Calculated properties

Li9SrCd3 [No. 12] was studied in r2SCAN, where its nearest-neighbour Li–Cd distance equals 2.86 Å, its Li–Li nearest-neighbor distance equals 2.90 Å and its nearest-neighbour Li–Sr distance equals 3.52 Å.
Within DD-r2SCANH with spin-orbit coupling, Nb2MoO8 [No. 4] is found to have a calculated bandgap of 4.2 eV.
Within RPBE, scheelite-type CaMoO4 [I41/a] is found to have a low-frequency dielectric constant of 14. In the lab, CaMoO4 (I41/a) shows a static permittivity of 10.79 (scheelite, tetragonal, ceramic, microwave dielectric measurement).
Within HSE06+D3, Hf2CS2 [No. 166] is found to have a heat of formation of -1.4 eV/atom.
Within HSE06, the (111) surface of Co6BSn2 [No. 225] (slab thickness = 17.2 Å) is found to have a net magnetic moment μ of 1.1 μB per atom.
KAsF6 [No. 148] was studied in PBEsol, where its lowest optical-branch frequency at the BZ center (negative for an imaginary mode) equals 21.00 cm-1, its relative permittivity εr (electronic contribution, averaged over directions) equals 1.994, its n∞ (orientational average) equals 1.412 and its birefringence (ne − no) equals 0.015.
SrLa4As5 [No. 71] was studied in r2SCAN+rVV10, where its bulk modulus B equals 64 GPa.
Within PBEsol, Mg6SeTe5 [R3] is found to have a low-frequency dielectric constant of 8.